DFT results

BaNi(O2)2 (space group Immm); r2SCAN+U+rVV10; formation enthalpy -1.14 eV/atom
trigonal calcium beryllium arsenide (CaBe₂As₂) (space group P3̄m1); GGA-PBEsol; lattice constant a 3.851 Å; c-axis length 6.735 Å; mass density 3.991 g/cm³; average nearest-neighbour interatomic distance 2.435 Å [expt.: a = 3.876 Å (Guinier powder X-ray diffraction)]
tetragonal ruthenium molybdenum antimonide (Ru₂MoSb) (space group I4/mmm); r²SCAN; mass density 11.20 g/cm³; energy above the lowest-energy combination of other phases 229 meV/atom; cohesion energy 5.10 eV/atom; electronic DOS g(E_F) 0.66 per eV per atom
BaMg2Sb2 (space group P-3m1), -1.6% biaxial strain in the (0001) plane; GGA-PBEsol; lattice constant a 4.686 Å; c-axis length 8.145 Å; mass density 4.605 g/cm³; average nearest-neighbour interatomic distance 2.977 Å; shortest Sb–X distance (X in the first shell) 2.856 Å; d_max from Sb to its first coordination shell 2.907 Å [expt.: unstrained BaMg2Sb2 (Al2CaSi2 type, P-3m1): density = 4.47 g/cm³ (X-ray density); unstrained BaMg2Sb2 (P-3m1): a = 4.768, c = 8.129 Å (polycrystal, powder X-ray diffraction)]
trigonal intermetallic AuAg₂Sn (space group P3m1); DFT-LDA; volume per atom 18.3 Å³ per atom
trigonal Zr₂CB (space group P3̄m1); GGA-PBEsol; formation enthalpy -0.60 eV/atom
tetragonal intermetallic Ti₈InPb (space group P4/m); r²SCAN; net spin moment 0.00 Bohr magnetons per atom
BaPtSn (space group Pnma); r²SCAN; volume per atom 26.4 Å³ per atom
cubic intermetallic PtGaAl (space group F4̄3m), wavelength: 800, thickness: 10; PBE, for the best-conducting or the mean polarisation; lowest plasmon resonance energy (max-conductivity or avg. polarization) 15.44 eV
tetragonal InAl₂As₂Sb (space group I4̄m2); rSCAN; harmonic mean of the directional hole effective masses 0.177 mₑ
cubic ordered Zr₀.₅Ti₀.₅N (space group Fd3̄m); r²SCAN; smallest principal plasma frequency ħω_p 7.02 eV; planar-surface α_s 20 %; negative of the ratio of the real to the imaginary part of the permittivity at 633 nm 4.04; reflectivity R(λ = 633 nm) 88 %; polarization contrast in reflectance at 633 nm 0 points; second-highest principal plasma energy divided by the highest 1
Ni3Tl2S2 (space group R-3m); r²SCAN; mass density 8.92 g/cm³; energy above the lowest-energy combination of other phases 0 meV/atom; cohesion energy 3.77 eV/atom; electronic DOS g(E_F) 0.55 per eV per atom